First-principles data

bixbyite Yb₂O₃; r2SCAN meta-GGA; field gradient Vzz (O) 0.76 ×10²¹ V/m²; field gradient's asymmetry (O) 0.87; quadrupole coupling size (O) 0.470 MHz; highest NQR line (O) 0.127 MHz
ScInN2 [R-3m], at 5 GPa; r2SCAN meta-GGA; change in volume -2.352 %
Ca0.5Pb0.5SnO3/SrZrO3 on PrScO3(001); a dielectric-dependent hybrid + spin-orbit coupling; hole barrier from the first layer into the second 1.176 eV; computed first layer's gap 3.302 eV; computed second layer's gap 5.876 eV
monoclinic UCr₂Na₂Se₆ [C2/m]; HSE06 hybrid DFT; computed least direct gap 1.67 eV
tetragonal CoZnS₂ [P-4m2]; HSE12s; computed band gap 3.24 eV
tetragonal ScZnSe₂ [P4/mmm]; HSE06 hybrid DFT (remark: doubtful: it includes the strain energy of another functional's geometry); energy of formation -1.16 eV/atom
Ne [Fm-3m]; HSE06+BSE; binding energy of the lowest direct exciton 3.925 eV; energy of the lowest bright exciton 10.78 eV; refractive index at 589 nm with excitons 1.163; vs expt.: Ne (Fm-3m): exciton binding = 4.22 eV (by optical transmission, on a film)
orthorhombic BiCu [Pmma], +2% (001) biaxial strain; vdW-DF3-opt2 (remark: doubtful); density of states within about 0.2 eV of the Fermi level 0.357 states/eV per atom
rhombohedral PtNiO₃ [R-3]; r²SCAN+U; distance to the next valence band of its spin 0.00 eV
trigonal SnS₂(0001) on top of cubic CeO₂(111); r²SCAN+rVV10; work of separation 0.49 J/m²; shortest distance across 3.22 Å; interface dipole -0.29 eV
orthorhombic Sc₂TeSe₂ [Immm], F_{Te}, at the allowed chemical potentials that minimize its formation energy; r²SCAN+rVV10 with HSE06 band edges; formation energy with Fermi level at valence band top (charge +1) 0.39 eV; formation energy with Fermi level at valence band top (charge 0) 1.71 eV
La6Co13Pb [I4/mcm]; r2SCAN meta-GGA; magnetisation 0.63 T; spin polarisation at Fermi level -30 %
BaCaRh2Ge2 [P4mm]; PET-OMat-S (machine-learned potential); lowest optical phonon at the zone centre (negative if imaginary) 77.29 cm⁻¹
Cmcm SrSn(010) on P63mc CdSe(10-10); r²SCAN+rVV10 with HSE06 band edges (remark: this method failed a lab check: a barrier's change between two metals on one substrate); electron barrier -0.36 eV; hole barrier 1.82 eV
tetragonal AuScLaSi₂ [I-4m2]; PET-MAD-S 1.6 (machine-learned potential); lowest optical phonon at the zone centre (negative if imaginary) 68.19 cm⁻¹
monoclinic VRb₂I₄Br₂ [C2/m]; r²SCAN+U+rVV10; net moment 0.11 μB/atom
monoclinic Mn₄SiO₇TeBr₂ [P2₁/m]; r²SCAN+U+rVV10; elastic constant (C11) 161 GPa; elastic constant (C12) 69.3 GPa; elastic constant (C13) 48.7 GPa; elastic constant (C22) 111 GPa; elastic constant (C23) 51.6 GPa; elastic constant (C33) 62.2 GPa
orthorhombic ZnBaOS [Cmcm]; r²SCAN0; computed least direct gap 4.80 eV
CaIr3Sn7 [R-3c]; r2SCAN meta-GGA; field gradient Vzz (Ca) 1.20 ×10²¹ V/m²; field gradient's asymmetry (Ca) 0.00; quadrupole coupling size (Ca) 1.18 MHz; highest NQR line (Ca) 0.253 MHz
WOs7 [P-6m2]; r2SCAN meta-GGA; shear modulus 255 GPa; Young's modulus 634 GPa
Li8Ba2Bi3Sb [Pm]; DFT-LDA (remark: doubtful: it includes the strain energy of another functional's geometry); energy of formation -0.79 eV/atom
monoclinic SnCdAg₂Se₂S₂ [C2]; r²SCAN+rVV10; bulk modulus 55 GPa
trigonal AlSrGeH [P3m1], +1% (10-10) biaxial strain; SevenNet-0 (machine-learned potential); lowest optical phonon at the zone centre (negative if imaginary) 80.42 cm⁻¹
tetragonal SnMnZnCuSe₄ [I-4]; r²SCAN+rVV10; elastic constant (C16) -1.1 GPa